Mg3NpZr2N6 [C2/m] / DFT (r2SCAN) / electron mass (along c) 0.31 m_e / electron mass (along b) 0.31 m_e / electron mass (normal to the bc plane) 4.8 m_e
ordered LaIn₀.₂₅Ga₀.₇₅O₃ [#2] / rMS-RPBEl / mean electron mass 0.51 m_e
Ca₂Mn₂N₃ [#12] / DFT (r2SCAN) / plasma frequency 1.87 eV / rms Fermi velocity 3.79 ×10⁵ m/s / resistivity times mean free path 53.8 ×10⁻¹⁶ Ω m² / lowest plasma frequency 0.31 eV / highest plasma frequency 3.17 eV / resistivity times mean free path along best axis 18.9 ×10⁻¹⁶ Ω m²
CaRu(BO₃)₂ [#148] / DFT (r2SCAN) / energy above hull 69 meV/atom / cohesive energy 6.12 eV/atom / density 4.06 g/cm³
Sc₂IrGa₃ [#69] / DFT (r2SCAN) / absorption of a small sphere in water (400 to 700 nm) 13 μm²/μm³ / absorption of a small sphere in water (700 to 1350 nm) 5.1 μm²/μm³
ordered Hg₀.₅Cd₀.₅Te₀.₅S₀.₅ [#160] / r2SCAN+rVV10 / states at the Fermi level per eV per atom of its element (Hg 5d) 0.002 / states at the Fermi level per eV per atom of its element (Cd 4d) 0.00 / states at the Fermi level per eV per atom of its element (Te 5s) 0.00 / states at the Fermi level per eV per atom of its element (Te 5p) 0.020 / states at the Fermi level per eV per atom of its element (S 3p) 0.001
delta-Y2S3 [P21/m] / r2SCAN+rVV10 / energy of formation -2.42 eV/atom; vs experiment: formation enthalpy = -1180 kJ/mol (298 K)
V₆Mo₅Si [#71] / DFT (r2SCAN) / field gradient Vzz (Si) 0.65 ×10²¹ V/m² / field gradient's asymmetry (Si) 0.58
AgSeO₄ [#2] / DFT (r2SCAN) / elastic constant (C11) 49.8 GPa / elastic constant (C12) 14.9 GPa / elastic constant (C13) 32.2 GPa / elastic constant (C22) 45.6 GPa / elastic constant (C23) 30.4 GPa / elastic constant (C33) 47.9 GPa
Li₂GeN₂ [#14] / DFT (r2SCAN) / bulk modulus 89 GPa
Sc₆Co₅Cu [#71] / DFT (r2SCAN) (remark: metallic, and in good metals electrons carry most of the heat) / bulk over shear modulus 1.57 / longitudinal sound speed 5.68 km/s / transverse sound speed 3.34 km/s / mean sound speed 3.70 km/s / Debye temperature 438 K / minimum lattice thermal conductivity 1.1 W/(m K)
rock-salt ThS / vdW-DF3-opt2 / volume 23.1 Å³/atom; vs experiment: volume = 22.80 Å³/atom (diffraction)
rock-salt SnP / DFT (r2SCAN) / reflectance (450 nm) 71 % / reflectance (550 nm) 69 % / reflectance (633 nm) 60 % / reflectance (650 nm) 58 %
GdPd [#63] / MACE-MPA-0 (a learned potential that was trained on PBE), at its own relaxed structure and not DFT's / energy of formation -0.88 eV/atom; vs experiment: formation enthalpy = -165.2 kJ/mol, or -0.8561 eV/atom (powder, direct synthesis calorimetry)
Zr5Fe2Bi [I4/mcm] / DFT (r2SCAN) / states at the Fermi level 0.77 per eV per atom
Hg₂BrF [#8] / r2SCAN+rVV10 / energy of formation -0.86 eV/atom
Sr8In [I4/mmm] / DFT (r2SCAN) / permittivity at 633 nm (ε1) -7.3 / permittivity at 633 nm (ε2) 8.4
rock-salt ErSb [Fm-3m] / hybrid DFT (HSE06) / undoped Seebeck coefficient (300 K) -5 μV/K / undoped Seebeck coefficient (600 K) -9 μV/K / undoped Seebeck coefficient (900 K) -13 μV/K
Sr3CrTa2O9 [P-3m1] / r2SCAN+U / log moment slope with log volume 0.38 / hydrostatic bulk modulus 185 GPa
C16H18FN [C2] / hybrid DFT (HSE06) / calculated band gap 3.47 eV
Rh₂O₃ [#60], interstitial Rh (Rhᵢ) / hybrid DFT (HSE06) / transition level above valence band (0/-1) 2.50 eV / transition level below conduction band (0/-1) 0.04 eV
Ba₂La₃Si₇ [#189] / DFT (r2SCAN) / interband ε2 (0.5 eV) 44 / interband ε2 (0.75 eV) 29 / interband ε2 (1 eV) 23 / interband ε2 (1.25 eV) 18 / interband ε2 (1.5 eV) 14 / interband ε2 (2 eV) 19
Rb₂Be₂Si₂O₇(010) surface [#34], terminated by Si over Be₂O₆, from the bulk band edges / DFT (r2SCAN) / surface electron affinity 1.45 eV
MgRhIrAl [#216] / DFT (r2SCAN) / elastic constant (C11) 331 GPa / elastic constant (C12) 120 GPa / elastic constant (C44) 113 GPa